{"compound": "Ba6Pd2O", "space_group": "P21/c", "method": "r²SCAN", "electrons per atom (filled shells, Ba 5p)": 6.0, "band centre from the Fermi level (filled shells, Ba 5p) [eV]": -14.34, "electrons per atom (filled shells, Pd 4d)": 9.7, "band centre from the Fermi level (filled shells, Pd 4d) [eV]": -2.73, "electrons per atom (filled shells, O 2p)": 5.3, "band centre from the Fermi level (filled shells, O 2p) [eV]": -3.89}
{"compound": "Au₃Hg₂In₃Te₈", "space_group": "P4̄, No. 81", "system": "on the lattice of Ag3Hg2In3Te8", "method": "SevenNet-l3i5 (machine-learned potential)", "lowest optical phonon at the zone centre (negative if imaginary) [cm⁻¹]": 15.66}
{"compound": "HfZrCo2Zn", "space_group": "Imm2", "method": "r²SCAN", "Curie Weiss temperature [K]": 248}
{"compound": "Mn5Si3-type Zr₅Si₃", "method": "r²SCAN", "field gradient Vzz (Si) [×10²¹ V/m²]": 2.97, "field gradient's asymmetry (Si)": 0.65}
{"compound": "V₂Ru₃Pd₃", "space_group": "Pmmm, No. 47", "method": "r²SCAN", "width of hyperbolic range [eV]": 0.00, "mean interband ε2 from 800 to 2500 nm": 75}
{"compound": "RuAsTe", "space_group": "P2₁/c, No. 14", "system": "Sb replacing Te", "method": "r²SCAN with HSE06 band edges", "transition level above valence band (0/-1) [eV]": 0.04, "transition level below conduction band (0/-1) [eV]": 1.60}
{"compound": "MnFe4B2P", "space_group": "I4/mcm", "method": "r²SCAN", "volume [Å³/atom]": 9.8}
{"compound": "Ti5Ta5Mo2", "space_group": "C2/m", "method": "r²SCAN", "nearest neighbours (Ta–Mo) [Å]": 2.69, "nearest neighbours (Ti–Mo) [Å]": 2.74, "nearest neighbours (Ti–Ta) [Å]": 2.77, "nearest neighbours (Ta–Ta) [Å]": 2.81}
{"compound": "orthorhombic Ta₃N₅", "system": "Fe replacing Ta, site 8f at 0 0.13 0.56", "method": "HSE06", "transition level above valence band (-2/-3) [eV]": 2.11, "transition level below conduction band (-2/-3) [eV]": 0.12}
{"compound": "U₃NiRu₂Al₃", "space_group": "P6̄2m, No. 189", "method": "r²SCAN", "states at Fermi level with spin-orbit coupling [per eV per atom]": 0.49}
{"compound": "TlAsF₆", "space_group": "R3̄m, No. 166", "system": "on the lattice of TlSbF6", "method": "MS0", "calculated band gap [eV]": 5.13}
{"compound": "FeAgAl₂", "space_group": "P4/mmm, No. 123", "method": "r²SCAN", "magnetic moment [μB/atom]": 0.00}
{"compound": "CuAl2-type Zr₂Rh", "method": "r²SCAN", "states at the Fermi level per eV per atom of its element (Zr 4d)": 1.52, "states at the Fermi level per eV per atom of its element (Rh 4d)": 0.50}
{"compound": "CaLiYIn", "space_group": "F4̄3m, No. 216", "method": "PBEsol", "lowest optical phonon at the zone centre (negative if imaginary) [cm⁻¹]": 114.3}
{"compound": "ZnGa2Br8", "space_group": "C2/m", "method": "r²SCAN+rVV10", "mean Bader basin volume (Zn) [Å³]": 11.6, "mean Bader basin volume (Ga) [Å³]": 12.6, "mean Bader basin volume (Br) [Å³]": 36.5}
{"compound": "C₂H₈ClN₅O", "space_group": "P1̄, No. 2", "method": "r²SCAN+rVV10", "calculated least direct gap [eV]": 4.79}
{"compound": "La₃UO₇", "space_group": "Cmcm, No. 63", "method": "r²SCAN+U", "energy above hull [meV/atom]": 0.0, "density [g/cm³]": 7.12}
{"compound": "Ra₂OsO₅(OH)", "space_group": "Cm, No. 8", "method": "r²SCAN shifted to the HSE06 gap", "refractive index at 589 nm (at 16° from a)": 2.15, "refractive index at 589 nm (along b)": 2.26, "refractive index at 589 nm (at 27° from c)": 2.39}
{"compound": "amorphous germanium-selenium-sulfur (23 at.% Ge, 38 at.% Se and 39 at.% S)", "method": "r²SCAN with HSE06's shift", "remark": "a learned potential made the glass", "refractive index at 1550 nm": 2.200}
{"compound": "SrAg₂SiSe₃S", "space_group": "P1, No. 1", "method": "r²SCAN+rVV10", "energy above hull [meV/atom]": 17, "cohesive energy [eV/atom]": 3.94, "density [g/cm³]": 5.23}
{"compound": "CaYb(CN₂)Cl₂", "space_group": "Cm, No. 8", "method": "r²SCAN shifted to the HSE06 gap + spin-orbit coupling", "onset of direct absorption at 1 per μm [eV]": 2.79, "calculated onset above band gap [eV]": 0.03, "onset of direct absorption at 10 per μm [eV]": 2.89, "direct absorption at 589 nm [per μm]": 0.00, "efficiency of an ideal solar cell 0.5 μm thick by direct absorption [%]": 7.2}
{"compound": "NiPt₄Al₅", "space_group": "P4/mmm, No. 123", "method": "PBEsol", "density of states within about 0.2 eV of the Fermi level [states/eV per atom]": 0.358}
{"compound": "Sr₂AuN", "space_group": "Cmcm, No. 63", "method": "r²SCAN", "reflectance (450 nm) [%]": 32, "reflectance (550 nm) [%]": 39, "reflectance (633 nm) [%]": 45, "reflectance (650 nm) [%]": 43}
{"compound": "LaPdPtGa", "space_group": "P-3m1", "method": "r²SCAN", "mean Bader basin volume (La) [Å³]": 21.5, "mean Bader basin volume (Pd) [Å³]": 21.1, "mean Bader basin volume (Pt) [Å³]": 24.0, "mean Bader basin volume (Ga) [Å³]": 16.2}
{"compound": "amorphous As43Se57", "method": "r²SCAN with HSE06's shift", "remark": "a learned potential made the glass", "refractive index at 1550 nm": 2.896}
{"compound": "ZrAuIn", "space_group": "P6₃/mmc, No. 194", "method": "PET-OMAD-S (machine-learned potential)", "volume [Å³/atom]": 19.9}
{"compound": "YbOCl", "space_group": "R-3m", "method": "r²SCAN+rVV10", "magnetisation [T]": 0.21, "observed": "saturation moment per atom 0.5333 μB (layered trigonal R-3m, single crystal, in a saturating field, along c, 1.8 K, vibrating sample magnetometry)"}
{"compound": "C₁₂H₄F₆", "space_group": "C2/c, No. 15", "method": "r²SCAN+rVV10", "rms displacement along one axis at 298 K (C) [Å]": 0.148, "rms displacement along one axis at 298 K (H) [Å]": 0.215, "rms displacement along one axis at 298 K (F) [Å]": 0.180}
{"compound": "NbMo₅Pt₂", "space_group": "P4̄m2, No. 115", "system": "neutral Nb vacancy, 32-atom cell", "method": "PBEsol", "density of states within about 0.4 eV of the Fermi level [states/eV per atom]": 1.012}
{"compound": "BaZnSi", "space_group": "P6₃/mmc, No. 194", "method": "r²SCAN", "highest phonon energy [meV]": 36}
{"compound": "wadeite (K₂ZrSi₃O₉)", "system": "K vacancy", "method": "r²SCAN with HSE06 band edges", "remark": "further charges may be stable", "transition level above valence band (0/-1) [eV]": 1.52, "transition level below conduction band (0/-1) [eV]": 5.16}
{"compound": "LiMoO₂", "space_group": "I4₁/amd, No. 141", "method": "r²SCAN+U", "volume [Å³/atom]": 9.9}